Calculated properties

compound & space group & system & functional & result & experimental value \\
\hline
silicon(IV) sulfide & P2₁/c, #14 & - & r²SCAN+rVV10 & ΔH_f -0.8 eV per atom & SiS2 (Ibam): formation enthalpy = -250.6 kJ/mol (298 K) \\
fluorite-type cobalt disilicide & - & -0.5% biaxial strain in the (111) plane & SevenNet-l3i5 (machine-learned potential) & volume per atom 13 Å³ per atom & unstrained CoSi2 (Fm-3m): volume = 12.87 Å³/atom (diffraction) \\
NPS₂ & C222₁, #20 & - & r²SCAN+rVV10 & volume per atom 19 Å³ per atom & - \\
iron cobaltite & R3̄m, #166 & - & r²SCAN & largest site-resolved magnetic moment 3.51 μB; magnetisation μ_0M 0.00 T; ferromagnetic stabilization energy relative to the lowest competing magnetic order -245 meV per magnetic atom & Co2FeO4 (spinel, Fd-3m): saturation moment per atom = 0.14 μB (0 K) \\
Au₂Lu & I4/mmm, #139 & - & PBE & volume per atom 20 Å³ per atom & - \\
PtTl₂ & I4/mcm, #140 & - & r²SCAN & ΔH_f -0.1 eV per atom & - \\
ZrSnS4 & P2/m & sheet, 1 layer & MACE-MPA-0+D3(BJ) (machine-learned potential) & cleaving energy 0.4 J m⁻² & - \\
S₄SnZn₂ & I4̄2m, #121 & - & r²SCAN+rVV10 & theoretical lowest direct bandgap 2.13 eV & - \\
Br₂Hg₂Se & I4̄m2, #119 & - & HSE06+D3 & theoretical bandgap 1.3 eV & - \\
Bi₃Cl₃O₂S & P4mm, #99 & - & r²SCAN+rVV10 & ΔH_f -1.2 eV per atom & - \\
Heusler Ni₂SnTi & - & - & LDA & volume per atom 13 Å³ per atom & volume = 14.11 Å³/atom (diffraction) \\
MgMnTe2 & I-42d & - & PBE & ρ_calc 4.25 g/cm^3; atomization energy per atom 3.05 eV per atom & - \\